Calculated properties

non-crystalline aluminum-magnesium-oxygen (28.6 at.% Al, 14.3 at.% Mg and 57.1 at.% O), substitutional Ge on the Al site, site-averaged by HSE06 (remark: this method failed its lab check; a learned potential made the glass) -> effective correlation energy U for charge state 0 -0.96 eV
C10H24BrN2NaO5 (C2) by r²SCAN+rVV10 -> C11 26.8 GPa, C12 15.4 GPa, C13 15.3 GPa, C22 31.7 GPa, C23 13.8 GPa, C33 28.3 GPa
Ti3Cu intermetallic (Fm-3m) by HSE06 -> B_0 112 GPa
silver zinc gallium oxide AgZn2GaO4 (I-42m), interstitial H atom by HSE06 -> charge-state transition level (0/+) referenced to the VBM 1.62 eV, charge-state transition level (0/+) under the CBM 0.03 eV
tetragonal CsAuBr3 perovskite (I4/mmm), on the r2SCAN+rVV10 structure by LC-ωPBE -> calculated E_g (direct) 4.56 eV; vs experiment: band gap = 1.6 eV (optical measurement)
Mg2Pd4SnBi intermetallic (R-3m) by r2SCAN -> mean imaginary part of the interband dielectric function from 800 to 2500 nm 19
Al2B3P4As (R3m) by SOGGA -> minimum optical phonon frequency ω_min at the Γ point (imaginary modes negative) 65.66 cm^-1
MgCu2SiS4 (I-42m) by LDA -> B_0 92 GPa
NaBiS2 (R-3m) by PBEsol -> minimum optical phonon frequency ω_min at the Γ point (imaginary modes negative) -75.10 cm^-1, ε_∞ (isotropic average) 7.485, directionally averaged long-wavelength refractive index 2.736, optical birefringence (extraordinary minus ordinary) -0.926
CaMgAl4C4 (P2/m) by HSE06 -> calculated E_g (direct) 2.17 eV
hexagonal zinc metatitanate by PBEsol -> minimum optical phonon frequency ω_min at the Γ point (imaginary modes negative) 135.1 cm^-1, ε_∞ (isotropic average) 5.903, directionally averaged long-wavelength refractive index 2.429, optical birefringence (extraordinary minus ordinary) -0.236
strontium niobium vanadium oxide SrNb2V2O11 (Cm) by r2SCAN -> Kurtz–Perry effective second-harmonic generation coefficient d_KP 2.01 pm/V, max. d_SHG (all polarizations parallel) 3.75 pm/V, Miller's ratio 0.045 pm/V
C14H20CuN4O12Zn (P-1), (100) surface, ending in O over H and HO by r²SCAN+rVV10 -> directionally averaged tensile surface stress 0.1 N/m
Pt8As (I4/mmm) by r2SCAN -> unscreened free-electron (Drude) plasma energy 5.06 eV, lowest unscreened intraband plasma energy over electric-field directions 4.87 eV, −Re(ε)/Im(ε) at a wavelength of 633 nm 0.55, solar energy absorption of an opaque layer 27 %, visible light transmittance of a 10 nm film 12 %, hyperbolic spectral bandwidth Δ(ħω) 0.00 eV
Y2ScGa6 intermetallic (P6/mmm) by r2SCAN -> principal component of the electric field gradient at the gallium site -1.70 ×10²¹ V/m², (V_xx − V_yy)/V_zz at the Ga site 0.37, Ga quadrupolar coupling constant C_Q (absolute value) 7.04 MHz, highest Ga NQR frequency 3.60 MHz
silver bismuth gallium selenide Ag3BiGa2Se6 (I-4) by PBEsol -> calculated E_gap 0.94 eV
MnCr2TeO8 (Cmmm), neutral Mn-on-Cr antisite, 24-atom simulation cell by PBEsol (remark: not the ground state) -> near-Fermi-level density of states (DOS, window half-width ≈ 0.4 eV) 0.368 states/eV per atom, electron spin polarization in an energy window around E_F 46.00 %, total spin moment per cell 15.78 μ_B, maximum spin magnetic moment on a single atom 2.683 μ_B
platinum gallium chromium oxide Pt2GaCrO8 (Cmmm) by r2SCAN -> mean on-site interatomic force constant (IFC) for Pt 740 N/m, mean on-site interatomic force constant (IFC) for Ga 225 N/m, mean on-site interatomic force constant (IFC) for Cr 329 N/m, mean on-site interatomic force constant (IFC) for O 266 N/m
MgTaPt2 intermetallic (P4/mmm) by SCAN+rVV10 -> near-Fermi-level density of states (DOS, window half-width ≈ 0.2 eV) 0.335 states/eV per atom, Fermi-surface average of v_F 7.133 10⁵ m/s
calcium yttrium sulfide CaY2S4 (Pnma) by r²SCAN+rVV10 -> electron effective mass for density of states calculations 0.59 m₀, valence-band DOS effective mass 1.31 m₀, closest approach in energy of the next band to the lowest conduction band in the vicinity of the CBM 0.23 eV, lightest principal electron mass 0.29 m₀, electron effective mass in the heaviest direction 1.24 m₀, splitting between the spin-up and spin-down conduction band minima 0.00 eV
Bi3SeBr7 (P3m1) by r²SCAN+rVV10 -> principal component of the electric field gradient at the bismuth site -27.4 ×10²¹ V/m², (V_xx − V_yy)/V_zz at the Bi site 0.05, Bi quadrupolar coupling constant C_Q (absolute value) 280 MHz, highest Bi NQR frequency 46.6 MHz, principal component of the electric field gradient at the selenium site 0.126 ×10²¹ V/m², (V_xx − V_yy)/V_zz at the Se site 0.00
ruthenium silicide Ru3Si (Fm-3m), at the lattice parameters of Fe3Si by HSE06 (remark: doubtful) -> calculated minimum direct energy gap 0.955 eV
zinc-blende CdTe (F-43m), (331) surface by r²SCAN+rVV10 (remark: may be polar) -> γ_surf 0.49 J m-2
CoNi2 (Pnma) by r2SCAN -> shear modulus 94 GPa, modulus of elasticity in tension 248 GPa